Simulation summary

With DFT (LDA), we obtain for MnSi in Pm-3m an elastic constant C44 of 135.6 GPa, a Poisson's ratio (Hill) of 0.301, a polycrystalline longitudinal sound velocity of 7.966 km s⁻¹, a polycrystalline transverse sound velocity of 4.248 km s⁻¹ and a Debye temperature from elastic constants of 646.7 K. Experimentally, MnSi (P213) has a Debye temperature of 660 K (single crystal, from elastic constants, from measured low-temperature elastic constants).